Simulation summary

formula	space group	system	measured	method	volume [Å³/atom]
rhombohedral tellurium trioxide (TeO₃)	#148	-	TeO3 (R-3c): volume = 11.27 Å³/atom (diffraction)	DFT (PBE)	17.1
orthorhombic MoMnSr₂O₅	#46	-	-	r²SCAN+U	14.4
orthorhombic lithium metagermanate (Li₂GeO₃)	#39	-	Li2GeO3 (Cmc21): volume = 10.66 Å³/atom (diffraction)	DFT (PBE)	11.4
tetragonal arsenic pentachloride (AsCl₅)	#141	-	-	r²SCAN+D3	29.6
tetragonal RhLaN	#123	-	-	r2SCAN meta-GGA	18.0
GaBAs2	R-3m	-	-	DFT (PBEsol)	15.5
cubic ZnFe₂Ti	#225	-	-	r2SCAN meta-GGA	13.4
orthorhombic GeSi₃	#42	-	-	DFT (PBEsol)	21.8
AgAsS2	Pc	-	AgAsS2 (R-3): volume = 21.44 Å³/atom (diffraction)	DFT (PBE)	21.5
NiB	Pnma	-	NiB (Cmcm): volume = 8.02 Å³/atom (diffraction)	DFT (PBE)	8.1
trigonal IrNaSe₂	#164	-	-	r²SCAN+rVV10	20.2
tetragonal Rb₅OI₂Br	#123	-	-	r²SCAN+rVV10	40.1
Cu4SI2	C2	-	-	r²SCAN+D4	21.8
Tl4GeS4	Cc	-	volume = 27.51 Å³/atom (diffraction)	r²SCAN+rVV10	27.3
SrGaSnH	P3m1	-	volume = 22.59 Å³/atom (diffraction)	r2SCAN meta-GGA	22.1
tetragonal InCuPd₂	#123	-	-	DFT (PBEsol)	14.9
cubic lutetium dihydride	-	-	volume = 10.62 Å³/atom (diffraction)	DFT (PBE)	10.5
delafossite CuYO₂	#166	-	-	r2SCAN meta-GGA	15.3
Sn3PF3	R3c	-	-	r2SCAN meta-GGA	20.9
cubic Ga₃BP₄	#215	-	-	PET-OMAD-S (machine-learned potential)	17.6
monoclinic Co₄RuSi₁₀	#12	at 4 GPa	-	PET-OMat-S (machine-learned potential)	12.9
orthorhombic CdBa₂Se₃	#62	-	volume = 30.79 Å³/atom (diffraction)	r2SCAN meta-GGA	31.7
monoclinic Pd₂TeCl₂	#15	-	-	r²SCAN+rVV10	23.5
fluorite-type Sn₂Pt	-	-	volume = 22.19 Å³/atom (diffraction)	DFT (PBEsol)	22.4
groutite (manganese oxyhydroxide)	-	-	volume = 8.72 Å³/atom (diffraction)	r²SCAN+U	8.8
MnPCl7	P63	-	-	r²SCAN+U	27.9
K4I3F	Pm-3m	-	-	DFT (PBEsol)	39.3
tetragonal Al₂InPAs₂	#119	+0.75% biaxial strain in the (001) plane	-	PET-OMat-S (machine-learned potential)	24.5
cubic Laves phase Rh₂Sr	-	-	-	DFT-LDA	18.1
tetragonal GaB₂N₂P	#119	+2.4% biaxial strain in the (001) plane	-	DFT-LDA	9.7
orthorhombic WZr₂O₆F₂	#35	-	-	r²SCAN+rVV10	13.1
hexagonal Pb₂Pd₃K	#183	-	-	DFT (PBEsol)	22.3